Calculated properties

| Compound | Symmetry | System | experimental value | Functional | Remark | Result |
|---|---|---|---|---|---|---|
| K₄MnO₄ | P-1, triclinic | - | - | HSE06 hybrid DFT | - | calculated electronic band gap 2.60 eV |
| BiMoF₆ | R-3, rhombohedral | - | - | r2SCAN+U | - | single-crystal elastic constant C11 25.4 GPa; single-crystal elastic constant C12 0.7 GPa; single-crystal elastic constant C13 18.5 GPa; single-crystal elastic constant C33 50.4 GPa; single-crystal elastic constant C44 29.1 GPa; single-crystal elastic constant C14 -12.5 GPa |
| MoPdPt₆ | P4/mmm, tetragonal | - | - | r2SCAN meta-GGA | - | electric field gradient (EFG) V_zz at molybdenum nuclei 1.27 ×10²¹ V/m²; asymmetry parameter of the electric field gradient at Mo 0.00; abs(C_Q) for Mo 0.673 MHz; highest nuclear quadrupole resonance frequency of molybdenum 0.202 MHz; asymmetry parameter of the electric field gradient at Pd 0.00 |
| In2Ga3As5 | Imm2 | - | In0.4Ga0.6As (alloy, F-43m): highest zone-centre phonon = 260 cm⁻¹ (far-infrared reflectivity) | GFN1-xTB (tight binding) | without LO-TO splitting | ω_max(Γ) 256 1/cm |
| Cd4S2SeTe | I-4 | - | - | PET-MAD-S 1.6 (machine-learned potential) | - | isotropic shear modulus μ (Hill approximation) 14.61 GPa; E_VRH 39.95 GPa; C11 61.01 GPa; C12 44.66 GPa; C13 44.96 GPa; C33 61.27 GPa |
| Cs4ZnH6 | Cm | - | - | r2SCAN+rVV10 | - | m_e* 1.30 mₑ |
| C2P2O6S2 | C2/c | at 6 GPa | - | HSE06+D3 | doubtful: two programs disagree under rVV10 | m_e* 1.01 mₑ |
| Mg₃Au₃Ga₂ | C2/m, monoclinic | - | - | r2SCAN meta-GGA | - | single-crystal elastic constant C44 29.8 GPa; single-crystal elastic constant C55 16.4 GPa; single-crystal elastic constant C66 19.7 GPa; single-crystal elastic constant C15 0.3 GPa; single-crystal elastic constant C25 -1.7 GPa; single-crystal elastic constant C35 -3.2 GPa |
| La₂ZrO₅ | Pnma, orthorhombic | - | - | r2SCAN meta-GGA | - | shear modulus 53 GPa; modulus of elasticity in tension 139 GPa |
| Na₃SmBr₆ | R-3, rhombohedral | Sm-on-Na antisite, site 6c at 0 0 0.31 | - | r2SCAN+rVV10 with HSE06 band edges | - | zero-phonon line for hole capture in charge state +1 3.38 eV; relaxation energy for hole capture in charge state +1 0.94 eV; mean phonon energy ħω for hole capture at q = +1 17 meV; lower-bound estimate of the Huang–Rhys parameter S for hole trapping in charge state +1 54.1; classical hole capture barrier (q = +1) 1.58 eV; PL peak position for radiative hole capture by the +1 charge state 2.44 eV |
| Hf5Ge3 on ZnSe(001) | - | - | - | r2SCAN meta-GGA | - | areal energy density of the interface 0.29 J m⁻² |
| TaTe₂ | R3m, rhombohedral | isolated sheet, 2 layers | - | r2SCAN+D3(BJ) | - | cleavage energy E_cl 0.48 J m⁻² |